DFT results

| Compound | Symmetry | Case | Method | Remark | Result | expt. |
|---|---|---|---|---|---|---|
| As1 In1 Te1 Zn1 | R3m | - | r2SCAN+rVV10 and r2SCAN | - | Frohlich constant for electrons 0.113; Eb (electron polaron) 2.9 meV; effective mass of the electron polaron 0.055 m0; dimensionless Fröhlich hole–phonon coupling constant 0.366; hole-polaron binding energy Eb 9.4 meV; hole effective mass including the polaron correction 0.55 m0 | - |
| Pt1 Tl2 | P63/mmc | - | r²SCAN | - | cell volume per atom 25.6 A^3/atom | Pt1 Tl2 (I4/mcm): volume 21.58 Å³/atom (diffraction) |
| Ge1 In2 Sr3 | Pnma | - | r²SCAN | - | formation energy from the elements -0.42 eV per atom | - |
| Zn2CdHgS3Se | Amm2 | +0.75% biaxial strain in the (100) plane | revTPSS | - | calculated smallest valence-to-conduction band gap at the same k-point 0.646 eV | - |
| RbHTeOF4 | C2/c | - | r2SCAN + spin-orbit coupling | - | spin-orbit-induced spin splitting in the valence band 0.00 meV; valence-band spin-splitting constant 0.00 eV Å; magnitude of the conduction-band spin splitting 0.00 meV; conduction-band spin-splitting constant α 0.00 eV Å | - |
| LiNbxTa1−xO3 (x = 0.375) | R3c | random solid solution | r²SCAN | - | average niobium–oxygen nearest-neighbour (NN) separation 2.00 Å; average tantalum–oxygen nearest-neighbour (NN) separation 1.99 Å | - |
| Ba4 Mg1 N6 Si2 | Fddd | - | r²SCAN | - | static dielectric constant ε0 21.8 | - |
| Cs2B12Br12 | R-3 | - | r2SCAN and r2SCAN+rVV10 | - | static dielectric constant ε0 4.2 | - |
| Cs2CuAsO4 | P21/m | - | r²SCAN | - | energy above the ground-state hull 0.0 meV/atom; energy of cohesion 4.01 eV per atom; theoretical density 4.59 g/cm^3 | - |
| GaS2 | P-4m2 | - | optB86b-vdW | - | magnetic moment 0.00 μ_B/atom | - |
| O6 Ta1 V1 Zn1 | P1 | - | RS-DDH | - | calculated bandgap 5.03 eV | - |
| F3 Sb1 | Pnma | - | r2SCAN+rVV10 | - | bulk modulus B0 22 GPa | - |
| Mn3Pt7 | C2/m | - | r²SCAN | - | n(Mn 3d) per atom summed over filled states 5.5; mean energy of the filled manganese 3d states measured from the Fermi level -3.03 eV; n(Pt 5d) per atom summed over filled states 9.0; mean energy of the filled platinum 5d states measured from the Fermi level -3.45 eV | - |
| MgMoBr6 | R-3 | - | HSE06 | - | lowest ω_opt(Γ) (< 0 if imaginary) 58.28 cm^-1 | - |
| C1 Dy1 F2 Sm1 | P3m1 | - | r2SCAN shifted to the HSE06 gap | - | n(0) 2.54; high-frequency dielectric constant 6.45; index of refraction at 589 nm 3.16; zero-frequency electronic birefringence Δn(0) 0.265; birefringence at 589 nm 0.666; direct absorption onset at α = 1 μm⁻¹ 1.92 eV | - |
| Al2 La1 Pd1 Zn1 | Imm2 | - | r²SCAN | - | optical dielectric constant (real part, 633 nm) -7.1; Im(ε) at 633 nm 15 | - |
| Np1 P1 S4 | I41/acd | - | r²SCAN | - | Np spin moment magnitude (with SOC) 3.61 μB | - |
| RbLiHfS3 | Cmcm | Rb vacancy, in the growth that favours it most | r2SCAN with HSE06 band edges | further charges may be stable | E_form at the VBM (q = 0) 1.53 eV; E_form at the VBM (q = -1) 1.81 eV | - |
| ZrGa3Al2 | Cmmm | - | r²SCAN | - | density of states at the Fermi level 0.41 per eV per atom | - |
| Au1 Ba1 O6 Se2 | C2/c | - | r²SCAN | - | elastic constant C46 -6.8 GPa | - |
| TlPaBr6 | C2/m | - | r2SCAN+rVV10 | - | ⟨q_Bader⟩(Tl) 0.75 e; ⟨q_Bader⟩(Pa) 2.42 e; ⟨q_Bader⟩(Br) -0.53 e | - |
| Mn1 Pd1 Pt2 | I4/mmm | - | r2SCAN + spin-orbit coupling | - | orbital moment of Pd for a-axis magnetisation -0.003 μB | - |
| Ag2 Ba1 S1 Se3 Ti1 | P1 | - | HSE06 + spin-orbit coupling | - | undoped electrical conductivity over relaxation time at 900 K 0.0022 ×10¹⁸ per Ω m s | - |
| Ni5 Sb1 Te2 | I4/mmm | at 2 GPa | HSE06 | - | calculated bandgap 0.00 eV | - |
| Ge2 Mn2 Sr1 | I4/mmm | - | r2SCAN + spin-orbit coupling | - | magnetic anisotropy constant K 0.60 MJ/m³; magnetocrystalline anisotropy (MCA) 0.19 meV per magnetic atom | - |
| perovskite YTiO3 | Pnma | - | r2SCAN+U | - | a-axis thermal pressure coefficient at 300 K 4.4 MPa/K; compressive thermal stress along b per unit temperature rise in a fixed cell at 300 K 5.2 MPa/K; thermal pressure coefficient along the c axis at 300 K 5.4 MPa/K | - |
| Ge2 P2 S6 | Pc | - | r²SCAN | signs depend on the cell's orientation | nonlinear optical coefficient d11 18.2 pm/V; nonlinear optical coefficient d12 8.62 pm/V; nonlinear optical coefficient d33 8.55 pm/V; nonlinear optical coefficient d13 5.10 pm/V; nonlinear optical coefficient d31 3.82 pm/V; nonlinear optical coefficient d32 2.75 pm/V | - |
| TaNbMn4 | P-3m1 | - | r²SCAN | - | shortest Mn–Mn bond length 2.42 Å; distance between the nearest tantalum and manganese atoms 2.89 Å; distance between the nearest niobium and manganese atoms 2.90 Å | - |
| manganotapiolite (MnTa2O6) | - | - | r2SCAN+U | - | Ta quadrupolar coupling constant CQ (absolute value) 678 MHz; max. NQR freq. (Ta) 143 MHz | - |
| Li3 Nd1 Sb2 | P-3m1 | - | HSE06 | 4f levels left out | calculated bandgap 0.07 eV | - |
| Ag1 Cd1 La1 Sb2 | P3m1 | at 4 GPa | HSE06 | - | lowest ω_opt(Γ) (< 0 if imaginary) 50.43 cm^-1 | - |
| GaAlN2 | Pmc21 | neutral Ga vacancy, Ga-rich | r²SCAN | - | defect formation enthalpy ΔHf 7.52 eV | - |